DFT results

With HSE06 hybrid DFT, we obtain for delafossite CuGaO2 (R-3m) a computed band gap of 2.4 eV. Experimentally, it has a band gap of 2.55 eV (powder, optical absorption).